Simulation summary

We ran DFT (r2SCAN) on LiHfF5 in I-4 and found that its static relative permittivity is 7.6.

Experimentally, CdF2 (Fm-3m) has a static permittivity of 8.33 (300 K, 100 kHz to 10 MHz). When fluorite cadmium(II) fluoride is calculated with DFT-PBEsol, the static relative permittivity is 8.8.

We ran DFT (r2SCAN) on LuRhF6 in R-3 and found that its static relative permittivity is 5.7.

When PaSnN3 in R3c is calculated with DFT (r2SCAN), the static relative permittivity is 31.4.

We ran DFT-PBE on PbCdSeTe in Pmm2 and found that its static relative permittivity is 12.7.

We ran DFT (r2SCAN) on wolframite indium orthoniobate and found that its static relative permittivity is 19.7.

When Cs2HgF4 in I4/mmm (ε_biax = -3% in the (001) plane) is calculated with DFT (LDA), the static relative permittivity is 10.6.

We ran DFT-PBEsol on Mg3CTe in Pm-3m (+1.6% biaxial strain in the (001) plane) (remark: doubtful) and found that its static relative permittivity is 30.5.

In experiments on ZrTiO4 (alloy, Pbcn), the static permittivity is 46 (293 K, capacitance bridge at 1 kHz). When ZrTiO4 in P21212 is calculated with DFT (r2SCAN), the static relative permittivity is 73.1.

When CuAu-ordered InGaP2 in P-4m2 is calculated with DFT-PBEsol (remark: doubtful), the static relative permittivity is 13.9.

When Zn4Te3S in P-43m is calculated with DFT-PBEsol (remark: doubtful), the static relative permittivity is 11.4.

We ran DFT (r2SCAN) on TlAlO2 in R32 and found that its static relative permittivity is 27.5.

When Al3BAs4 in P-43m is calculated with DFT-PBE (remark: doubtful), the static relative permittivity is 12.6.

Measurements on HfSSe (CdI2 type, P-3m1) find a static permittivity of 37 (in the basal plane, 298 K, infrared reflectance). When HfSSe in P3m1 is calculated with PBE+D3(BJ), the static relative permittivity is 35.4.

Experimentally, unstrained HgO (Pnma) has a static permittivity of 9.4 (298 K, yellow form, at 100 kHz). When montroydite (HgO) in Pnma (+0.75% shear strain between [001] and [100]) is calculated with PBE+D3(BJ), the static relative permittivity is 11.7.

When TiSiC2 in R3m is calculated with DFT-PBEsol, the static relative permittivity is 20.1.

When Rb2Y2W3O13 in C2/c is calculated with DFT (r2SCAN), the static relative permittivity is 6.7.

When Li2SnF6 in P-31m is calculated with hybrid DFT (HSE06), the static relative permittivity is 7.3.

We ran DFT-PBEsol on SnGe2SiO8 in Pm and found that its static relative permittivity is 13.2.

When NaTlO in R3m is calculated with r2SCAN+rVV10, the static relative permittivity is 12.7.

In experiments on unstrained Si3N4 (α, P31c), the static permittivity is 7.68 (CVD, at 35 GHz, density 3.15 g/cm3). We ran DFT-PBEsol on alpha-trisilicon tetranitride (-1.5% biaxial strain in (10-10), no Poisson relaxation) and found that its static relative permittivity is 8.2.

We ran DFT (r2SCAN) on Sc2WO6 in P21212 and found that its static relative permittivity is 28.2.

When BaPTe3 in P21/c is calculated with r2SCAN+rVV10, the static relative permittivity is 11.7.

In the lab, HfO2 (phase not stated) shows a static permittivity of 25 (gate dielectric). We ran DFT-PBE on HfO2 in P42/nmc (-3% biaxial strain in the (110) plane) (remark: doubtful) and found that its static relative permittivity is 48.5.

Experimentally, AgI (F-43m) has a static permittivity of 7 (zinc blende). We ran DFT-PBEsol on silver(I) iodide (AgI) in F-43m (initialized in the I-4m2 phase) (remark: doubtful) and found that its static relative permittivity is 7.2.

When MgGeP2 in I-42d is calculated with DFT-PBE, the static relative permittivity is 12.0.

We ran DFT (r2SCAN) on GaAl4PAs4 in R3m (ε_biax = +2% in the (0001) plane) and found that its static relative permittivity is 11.0.

We ran r2SCAN+rVV10 on TlCuThSe3 in Cmcm and found that its static relative permittivity is 18.6.

We ran DFT-PBEsol on Cd2TiSnO6 in R3 and found that its static relative permittivity is 17.5.

When PbYO2Cl in I4mm is calculated with DFT (r2SCAN), the static relative permittivity is 24.8.

When potassium hexafluorostannate(IV) (K2SnF6) in P-3m1 is calculated with DFT (r2SCAN), the static relative permittivity is 7.4.

We ran DFT-PBEsol on ordered Ga0.5Al0.5N in P3m1 (-1% strain applied along the [0001] axis) and found that its static relative permittivity is 9.4.